{"formula": "příbramite (CuSbSe2)", "sg": "Pnma", "xc": "r2SCAN+rVV10", "magnetic moment [μB per atom]": 0.00}
{"formula": "Na₃LiCrSbO₆", "sg": "C2", "xc": "r2SCAN+U", "magnetic moment [μB per atom]": 0.00}
{"formula": "Hf₂MnPt₉", "sg": "P4/mmm", "case": "ferromagnetic (001) planes stacked antiferromagnetically", "xc": "GGA-PBEsol", "magnetic moment [μB per atom]": 0.00}
{"formula": "RbKVCl₆", "sg": "C2", "xc": "r2SCAN+U+rVV10", "magnetic moment [μB per atom]": 0.11}
{"formula": "NiIr₃", "sg": "Pm-3m", "xc": "DFT-LDA", "remark": "doubtful", "magnetic moment [μB per atom]": 0.29}
{"formula": "K5AmMo4O16", "sg": "P2/m", "xc": "r²SCAN", "magnetic moment [μB per atom]": 0.23}
{"formula": "NbNi₂Pt₆", "sg": "C2/m", "xc": "r²SCAN", "magnetic moment [μB per atom]": 0.00}
{"formula": "Eu₂ZnCoO₂Se₂", "sg": "P3m1", "xc": "r²SCAN", "magnetic moment [μB per atom]": 1.38}
{"formula": "PdAg₂S", "sg": "Cmcm", "xc": "r2SCAN+rVV10", "magnetic moment [μB per atom]": 0.00}
{"formula": "VO", "sg": "Pmmn", "xc": "r2SCAN+U+rVV10", "magnetic moment [μB per atom]": 0.00}
{"formula": "CrTe₃", "sg": "P2₁/c", "xc": "r2SCAN+rVV10", "magnetic moment [μB per atom]": 0.00}
{"formula": "LaPdP", "sg": "P6₃/mmc", "xc": "r²SCAN", "magnetic moment [μB per atom]": 0.00}
{"formula": "GaSiO₃", "sg": "P2₁", "xc": "GGA-PBEsol", "magnetic moment [μB per atom]": 0.00}
{"formula": "Na3LuY2(P2S6)3", "sg": "P-1", "xc": "r2SCAN+rVV10", "magnetic moment [μB per atom]": 0.00}
{"formula": "Rb₂BaSnTe₄", "sg": "P2₁2₁2₁", "xc": "r2SCAN+rVV10", "magnetic moment [μB per atom]": 0.00}
{"formula": "SnHfV₂S₈", "sg": "P2/m", "case": "at the lattice parameters of SnHfNb₂S₈", "xc": "HSE06+D3(BJ)", "remark": "doubtful: the cell isn't fully relaxed", "magnetic moment [μB per atom]": 0.17}
{"formula": "Gd₂CrSbO₇", "sg": "Imma", "xc": "r2SCAN+U", "magnetic moment [μB per atom]": 0.91, "measured": "Gd2CrSbO7 (alloy, Fd-3m): saturation moment per atom 1.527 μB (1.8 K, magnetisation isotherm)"}
{"formula": "BeSi₂C₂", "sg": "R3m", "xc": "r²SCAN", "magnetic moment [μB per atom]": 0.00}
{"formula": "Gd₃CoAl₃Ge₂", "sg": "P-62m", "xc": "r²SCAN", "magnetic moment [μB per atom]": 0.00}
{"formula": "BiVO3", "sg": "R3c", "case": "on the lattice of BiNiO3", "xc": "LAK", "magnetic moment [μB per atom]": 0.40}
{"formula": "Fe₅CoNi₄", "sg": "P4/m", "xc": "r2SCAN+rVV10", "magnetic moment [μB per atom]": 1.90}
{"formula": "Sr3AlSn2", "sg": "Pnma", "xc": "r²SCAN", "magnetic moment [μB per atom]": 0.00}
{"formula": "SrAlIrO₆", "sg": "P312", "xc": "r²SCAN", "magnetic moment [μB per atom]": 0.00}
{"formula": "CrPd₅Bi", "sg": "P4/mmm", "xc": "r²SCAN", "magnetic moment [μB per atom]": 0.00}
{"formula": "TeO₂", "sg": "P-42₁m", "xc": "r²SCAN", "magnetic moment [μB per atom]": 0.00}
{"formula": "Fe₅Ga", "sg": "Cmmm", "xc": "r²SCAN", "magnetic moment [μB per atom]": 2.19}
{"formula": "Cs2In2O3", "sg": "P213", "xc": "r2SCAN+rVV10", "magnetic moment [μB per atom]": 0.00}
{"formula": "Ti₄Pd₄Au", "sg": "I4/mmm", "xc": "r²SCAN", "magnetic moment [μB per atom]": 0.24}
{"formula": "V-phase Nb₄Ni₄Si₇", "xc": "r²SCAN", "magnetic moment [μB per atom]": 0.00}
{"formula": "Tl₂CaFeF₆", "sg": "I4/mmm", "xc": "r2SCAN+U", "magnetic moment [μB per atom]": 0.40}
{"formula": "InMnVF₆", "sg": "P312", "case": "under uniaxial strain of -2.4% in the [11-20] direction", "xc": "r²SCAN", "magnetic moment [μB per atom]": 0.78}
{"formula": "Nb₃Ru₄In", "sg": "R-3m", "xc": "r²SCAN", "magnetic moment [μB per atom]": 0.12}